First-principles data

Compound, Space group, Case, Method, Remark, Result, expt.
Cs₂RbGe₂Br₇, C2/m, -, r2SCAN+rVV10, -, electron effective mass m_e* along the a direction 0.19 m₀; electron effective mass along the b axis 0.20 m₀; conduction-band effective mass normal to the (001) plane 11 m₀, -
Rh₂PdGe₂, P4/mbm, -, r2SCAN meta-GGA, -, Rh 4d partial density of states at the Fermi level per eV per Rh atom 0.47; Pd 4d partial density of states at the Fermi level per eV per Pd atom 0.28; Ge 4s partial density of states at the Fermi level per eV per Ge atom 0.037; Ge 4p partial density of states at the Fermi level per eV per Ge atom 0.25, -
YNi₄In₆, P-6m2, -, r2SCAN meta-GGA, -, bulk modulus B_0 103 GPa, -
PbZrO₃, Pba2, -, r2SCAN meta-GGA, -, elastic stiffness constant C11 185 GPa; elastic stiffness constant C12 72.4 GPa; elastic stiffness constant C13 99.2 GPa; elastic stiffness constant C22 219 GPa; elastic stiffness constant C23 84.4 GPa; elastic stiffness constant C33 178 GPa, -
C3H9ClSi, P21/m, at 8 GPa, HSE06+D3, -, volume per atom 7.8 Å³/atom, "C3H9ClSi (P21/m) at ambient pressure: volume 11.72 Å³/atom (157 K, diffraction)"
InGa3N3As, Cm, -, r2SCAN meta-GGA, -, lattice parameter along the a axis 12.72 Å; lattice parameter b 3.511 Å; lattice parameter c 5.995 Å; density 6.109 g/cm³; mean nearest-neighbour (NN) spacing 2.058 Å; cell angle beta (conventional cell) 116.4 degrees, -
GdCu₂Ge₂, I4/mmm, -, r2SCAN meta-GGA, -, average partial charge on gadolinium by Bader partitioning 1.58 e; average partial charge on copper by Bader partitioning -0.16 e; average partial charge on germanium by Bader partitioning -0.63 e, -
fluorite-type CrO₂, Fm-3m, -, DFT-LDA, -, lowest Γ-point phonon frequency excluding acoustic modes (imaginary reported as negative) 406.3 1/cm, -
Ba3SbO6, R-3, -, r2SCAN meta-GGA, -, minimum Sb–O interatomic distance 1.99 Å; minimum Ba–O interatomic distance 2.59 Å, -
Sn₃Si₅Ge₈, R3m, -, HSE06 hybrid DFT, -, theoretical band gap E_g 0.32 eV, -
CaFe₄(PO₄)₄, P1, -, HSE06 hybrid DFT, -, max abs(m) in Fe atomic spheres 3.88 Bohr magnetons; max abs(m) in O atomic spheres 0.12 Bohr magnetons, -
BiSb3Se6, P21/m, at 300 K, r2SCAN+rVV10, -, intragranular κ_lat along the a axis (grain size 100 nm) 0.44 W/mK; lattice thermal conductivity along the b axis within a single 100 nm grain 0.94 W/mK; intragranular κ_lat along the c axis (grain size 100 nm) 0.23 W/mK, -
RbNaSnO3, C2/c, -, r2SCAN shifted to the HSE06 gap, -, "n_a(589 nm) 1.73; real part of the refractive index for E ∥ b at 589 nm 1.77; RI (λ = 589 nm, ⊥ ab plane) 1.78", -
Sc₄BSe₃, Cmmm, -, r2SCAN meta-GGA, -, width of the spectral range with hyperbolic behavior 0.01 eV; CIELAB chroma 6; CIE 1976 lightness (L*) 62; a* (redness/greenness) 5; yellowness (b*) 2; minimum plasma frequency over polarization directions 2.97 eV, -
Y₆SbP₄, Cmcm, -, r2SCAN+rVV10, -, E_form -1.66 eV/atom, -
TiAs₂S₆, R3, -, BEEF-vdW, -, volume per atom 26.5 Å³/atom, -
trigonal Cr₂S₃, -, -, r2SCAN meta-GGA, -, volume per atom 17.3 Å³/atom, -
InP₃N₄, Cm, -, r2SCAN meta-GGA, doubtful: it relaxed to a cell whose proportions differ from the given one's by over 8%, density of states N(E) averaged over approximately E_F ± 0.2 eV 0.131 states/eV per atom, -
HfO2, P21/c, "Si migration by the interstitial mechanism, monoclinic, charge +4", r2SCAN meta-GGA, -, "migration barrier in the (1 0 0) plane 2.44 eV; E_m (3D, upper bound) 3.46 eV", -
AsP₅, Cm, -, r2SCAN+rVV10 and r2SCAN, -, elastic stiffness constant C44 53.3 GPa; elastic stiffness constant C55 12.7 GPa; elastic stiffness constant C66 14.0 GPa; elastic stiffness constant C15 3.4 GPa; elastic stiffness constant C25 2.3 GPa; elastic stiffness constant C35 5.7 GPa, -
SbOF₃, P4₂/mnm, -, r2SCAN+rVV10, -, electric field gradient (EFG) V_zz at antimony nuclei -15.7 ×10²¹ V/m²; EFG asymmetry (Sb) 0.52; magnitude of the Sb quadrupole coupling constant 206 MHz; highest Sb NQR frequency 59.0 MHz; electric field gradient (EFG) V_zz at oxygen nuclei 18.2 ×10²¹ V/m²; EFG asymmetry (O) 0.04, -
rhombohedral Ca₃SiO₅, -, -, r2SCAN meta-GGA, -, powder d_eff 0.84 pm/V; max. d_SHG (all polarizations parallel) 1.17 pm/V; Miller's delta 0.099 pm/V, -
(010)-oriented CoPd surface, Cmcm, terminated by Pd over Co, r2SCAN meta-GGA, -, work function Φ 4.54 eV, -
MnHfAs₂, P-3m1, "point defect P_{As} (next to 6 Hf), 6.25% P", GGA-PBEsol, -, lattice parameter along the a axis 3.672 Å; lattice parameter c 11.83 Å; average of the 6 shortest interatomic distances from the doping site 2.553 Å; per-atom volume change ΔV/V_0 -1.182 %, -